Calculated properties

Formula; Space group; System; Functional; Remark; Result; measured
HfIr2Si2; P4/nmm; -; r2SCAN; -; computed electronic band gap 0.00 eV; -
Y2Au3Si; Pmm2; -; r2SCAN; -; "yttrium 4d density of states at the Fermi energy per eV per yttrium atom 0.62; gold 5d density of states at the Fermi energy per eV per gold atom 0.059; silicon 3p density of states at the Fermi energy per eV per silicon atom 0.33"; -
TiS2(0001) on a ZnV2O6(10-1) substrate; -; -; r2SCAN+rVV10; -; "work of separation 0.32 J m⁻²; minimum interfacial distance 2.97 Å; potential step due to the interface dipole -0.23 eV"; -
Cs3KSb2O5; Cm; -; r2SCAN+rVV10; -; energy separation between the two highest valence bands 0.55 eV; -
Ti2NbN4(1 1 0) slab; Cmmm; -; PBEsol; -; specific surface energy 1.35 J m⁻²; -
Nd2O3(0001)/monoclinic BiVO4(110) stack; -; -; r2SCAN+rVV10 with HSE06 band edges; 4f levels left out; "valence band offset E_v(Nd2O3) − E_v(BiVO4) 0.326 eV; conduction band offset E_c(Nd2O3) − E_c(BiVO4) 2.46 eV"; -
GaAl3O6; R-3; electron transport; r2SCAN with spin–orbit coupling; -; "Seebeck coefficient α for a doping density of 1e+18/cm³ at 900 K -517 μV K⁻¹; Seebeck coefficient α for a doping density of 1e+19/cm³ at 900 K -320 μV K⁻¹; Seebeck coefficient α for a doping density of 1e+20/cm³ at 900 K -142 μV K⁻¹"; -
VW3P8; Cm; -; r2SCAN; -; "elastic stiffness constant C44 138 GPa; elastic stiffness constant C55 133 GPa; elastic stiffness constant C66 121 GPa; elastic stiffness constant C15 4.6 GPa; elastic stiffness constant C25 2.3 GPa; elastic stiffness constant C35 -13.1 GPa"; -
copper monofluorophosphate (CuPO3F); P-1; -; HSE06+D3; -; average volume per atom 12.9 A^3/atom; volume 13.04 Å³/atom (120 K, diffraction)
(H3O)Cd(HCl)I2Cl; C2/m; -; r2SCAN+rVV10; -; "density ρ 3.47 g/cm^3; signed distance to the hull of all other phases (positive above) 36 meV/atom; cohesive energy (E_coh) 2.69 eV per atom"; -
Y3RhPt; P21/c; -; r2SCAN; -; average volume per atom 24.6 A^3/atom; -
W3MoS5Se3; P3m1; +1.6% uniaxial strain along [11-20]; GFN1-xTB (tight binding); doubtful: it relaxed to a cell whose proportions differ from the given one's by over 8%; lowest zone-centre optic mode frequency (negative when imaginary) 14.37 1/cm; -
Li2Pb2CuB4O10; C2/c; -; r2SCAN shifted to the HSE06 gap; -; "refractive index at 589 nm nearly normal to the bc plane 1.76; b-axis refractive index at 589 nm 1.82; RI at 589 nm (7° from the c axis) 1.83"; -
CsRb2VO4; Pmn21; -; HSE06; -; computed electronic band gap 4.98 eV; -
CsZnP3O9; R3; -; r2SCAN with spin–orbit coupling; -; "hole-band spin splitting 0.00 meV; conduction-electron spin splitting 0.00 meV"; -
C32H32ClN4O4Ru2; I-4; -; r2SCAN+rVV10; -; "electron DOS mass m_de 13 m0; CB effective density of states at 300 K 1.2e+21 cm^-3; energy separation to the next conduction band of the same spin 0.13 eV; valence band DOS mass 13 m0; VB effective density of states at 300 K 1.2e+21 cm^-3; splitting between the top valence band and the next same-spin band 0.32 eV"; -